Calculated properties

Within PBEsol, hcp rhenium in P6<sub>3</sub>/mmc, hexagonal (-1.5% biaxial strain in the (10-10) plane) is found to have a D(E) averaged from about 0.2 eV below to about 0.2 eV above E<sub>F</sub> of 0.819 states/eV per atom, a Drude plasma energy ħω_p averaged over directions of 7.707 eV, an orientationally averaged ρλ figure of merit of 5.846 10⁻¹⁶ Ω m², a strain energy per atom of 14.66 meV per atom and a ⟨σ<sub>∥</sub>⟩ (tension positive) of -10.99 GPa.

Within HSE06, orthorhombic AuLaO<sub>3</sub> in Ama2, orthorhombic is found to have a theoretical smallest valence-to-conduction band separation at the same k-point of 3.57 eV, a density ρ of 8.45 g/cm3 and an energy above the convex hull of competing phases of -62 meV per atom.

Within r²SCAN+U, rhombohedral CrF<sub>6</sub>KPd in R3, rhombohedral is found to have a density ρ of 3.86 g/cm3 and an energy above the convex hull of competing phases of 29 meV per atom.

Within PBE0, rhombohedral Al<sub>2</sub>NP in R3m, rhombohedral (-2.25% uniaxial strain along [0001]) is found to have a theoretical lowest direct band-gap energy E<sub>dir</sub> of 1.158 eV.

Within r2SCAN, rhombohedral AgHS in R3m, rhombohedral is found to have an atomic volume of 17 Å^3/atom.

Within r2SCAN, B3 zinc(II) oxide (+2% biaxial strain in the (001) plane) is found to have an atomic volume of 12 Å^3/atom. Experimentally, unstrained ZnO (P63mc) has a volume of 11.90 Å³/atom (298 K, diffraction).

CsNa2Ag3Sb2 in R-3m (temperature: 300) was studied in Boltzmann equation in PET-MAD, on a structure that the potential relaxed and DFT didn't, where its average lattice thermal conductivity at 300 K from the Boltzmann transport equation with a machine-learned potential equals 0.54 W m-1 K-1, its lattice thermal conductivity along the most conductive direction at 300 K from the Boltzmann transport equation with a machine-learned potential equals 0.56 W m-1 K-1, its lowest principal lattice thermal conductivity (LTC) at 300 K from a phonon BTE calculation with a machine learning potential (MLP) equals 0.49 W m-1 K-1, its κ<sub>ph</sub> anisotropy ratio (max/min, 300 K, MLFF + BTE) equals 1.13, its orientation-averaged phonon thermal conductivity at 300 K excluding phonon-isotope scattering (BTE with MLIP force constants) equals 0.54 W m-1 K-1 and its MLIP-BTE average phonon linewidth normalized by frequency at 300 K equals 6.0 %.

cubic iron oxyfluoride in P2<sub>1</sub>3, cubic was studied in r²SCAN+U, where its ΔH<sub>f</sub> equals -2.0 eV/atom.

CuFeF5 in C2/c was studied in PBE, where its density ρ equals 2.68 g/cm3, its energy above the convex hull of competing phases equals 28 meV per atom and its cohesive energy E<sub>c</sub> equals 3.91 eV/atom.

monoclinic antimony(III) oxychloride in P2<sub>1</sub>/m, monoclinic was studied in HSE06+D3, where its atomic volume equals 21 Å^3/atom. When SbOCl (P21/c) is measured, the volume is 22.66 Å³/atom (diffraction).

tetragonal Br<sub>2</sub>F<sub>2</sub>Sn in P4/mmm, tetragonal was studied in HSE06, where its theoretical smallest valence-to-conduction band separation at the same k-point equals 2.52 eV.

Within SCAN, CdO in Fm-3m is found to have an atomic volume of 13 Å^3/atom. When it is measured, the volume is 12.95 Å³/atom (diffraction).